Crystal, Space group, System, Functional, Remark, Result, measured
calcium palladium hydride (CaPdH6), R-3m, -, PET-MAD-S 1.6 (machine-learned potential), -, polycrystalline shear modulus in the Voigt-Reuss-Hill approximation 27.19 GPa; polycrystalline Young's modulus (Hill) 67.29 GPa; elastic tensor component C11 81.48 GPa; elastic tensor component C12 20.47 GPa; elastic tensor component C13 21.73 GPa; elastic tensor component C33 94.43 GPa, -
CdCsAsCl6, P312, -, r2SCAN+rVV10, -, basal-plane hole effective mass 30 m₀; hole effective mass along [001] 10 m₀, -
lanthanum arsenate (LaAsO4), I41/amd, -, r2SCAN meta-GGA, -, conduction-band effective mass 0.63 m₀, -
ordered Ba0.75Sr0.25, P4/mmm, -, r2SCAN meta-GGA, -, ρλ along the worst axis 62.5 ×10⁻¹⁶ Ω m²; degree of spin polarization of the current 24 %, -
Ta2RhZn, P4/nmm, -, r2SCAN meta-GGA, -, magnetic moment per atom 0.00 Bohr magnetons per atom, -
Sr-Ta-Ir-Al compound SrTaIr2Al, I-4m2, -, LAK, -, computed electronic band gap 0.00 eV, -
Sc-Zr-Ag compound ScZrAg, C2/m, -, r2SCAN meta-GGA, -, magnitude of the Zr quadrupole coupling constant 36.5 MHz; maximum zirconium nuclear quadrupole resonance (NQR) frequency 11.0 MHz; V_zz at the Ag nucleus -3.11 ×10²¹ V/m²; silver electric field gradient (EFG) asymmetry parameter 0.17, -
Ba2ZnP2O8, C2/m, -, r2SCAN meta-GGA, -, Pugh's ratio B/G 2.87; speed of longitudinal sound waves 4.83 km/s; shear-wave speed c_s 2.36 km/s; mean sound speed 2.65 km/s; Debye temperature θ_D 312 K; minimum lattice thermal conductivity 0.83 W/(m K), -
K2CuCO7P, P-1, -, r2SCAN meta-GGA, -, E_hull 40 meV/atom; cohesion energy 4.84 eV/atom; calculated density 2.72 g/cm^3, -
film of KMnF3(100) (Pm-3m) on BaTiO3(100) (Amm2), -, -, r2SCAN+rVV10, -, work of separation W_sep 1.76 J/m2; d_min (film–substrate) 2.04 Å; interfacial dipole energy -1.96 eV, -
zinc tungstate (ZnWO4), I41/a, -, r2SCAN meta-GGA, -, cell volume per atom 11.2 Å^3/atom, ZnWO4 (P2/c): volume 11.03 Å³/atom (diffraction)
lithium silver gold bromide (LiAg2AuBr6), P1, -, r2SCAN+rVV10, -, cell volume per atom 26.6 Å^3/atom, -
AcTiAsO2, Cmcm, at 300 K, r2SCAN meta-GGA, -, third-order anharmonic force in classically sampled thermal configurations as a percent of the harmonic force 17; % of heat-carrying phonon scattering from 4ph processes 19; percentage contribution of tunneling to thermal conductivity 5, -
AlBaSiH, P3m1, -, r2SCAN meta-GGA, -, powder d_eff 169 pm/V; max. d_SHG (all polarizations parallel) 328 pm/V; Miller's ratio 0.126 pm/V, -
Pb4H6Cl10Si4, P-1, -, HSE06+D3(BJ), -, computed electronic band gap 3.00 eV, -
yttrium borate (YBO3), P-1, -, r2SCAN shifted to the HSE06 gap, -, direct absorption edge (α = 1 μm⁻¹) 7.36 eV; computed excess of the optical onset over the energy gap 0.16 eV; direct absorption edge (α = 10 μm⁻¹) 7.78 eV; coefficient of direct absorption for 589 nm light 0.00 per μm; ideal PCE at 0.5 μm absorber thickness (direct transitions only) 0.0 %, -
AsS2, P21, "nitrogen atom occupying a sulfur lattice site (NS), Wyckoff site 2a, x = 0.32, y = 0.51, z = 0.98", r2SCAN+rVV10 with HSE06 band edges, -, trap level E_t − E_v (0/−) 0.86 eV; trap depth E_c − E_t (0/−) 1.19 eV, -
protactinium indium antimonide (Pa2InSb3), P-4m2, -, r2SCAN+rVV10, -, ρλ along the worst axis 61.6 ×10⁻¹⁶ Ω m², -
AgSeO3, P-1, -, r2SCAN+rVV10, -, mean Bader charge on silver atoms 1.02 e; mean Bader charge on selenium atoms 2.04 e; mean Bader charge on oxygen atoms -1.02 e, -
magnesium zirconium antimonide (MgZrSb), I4/mmm, "(001)-oriented surface, film thickness 22.1 Å", rev-vdW-DF2, -, DOS within ~0.2 eV of E_F 0.504 states/eV per atom, -
bismuth copper platinum sulfide (BiCuPtS3), P212121, magnesium atom occupying a copper lattice site (MgCu), HSE06 hybrid DFT, further charges may be stable, trap level E_t − E_v (+/0) 1.28 eV; trap depth E_c − E_t (+/0) 0.00 eV, -
Cu2MgGeSe4, I-42m, +1.5% strain applied along the [001] axis, GGA-PBEsol, -, cell volume per atom 22.3 Å^3/atom, -
Ba3O2(PO4), Cm, -, HSE06 hybrid DFT, -, largest sphere-integrated O moment magnitude 0.50 μ_B, -
zinc-blende BP, F-43m, -, HSE06+D3, -, elastic tensor component C33 378 GPa; elastic tensor component C44 209 GPa; elastic tensor component C66 209 GPa, C44 160 GPa (293 K)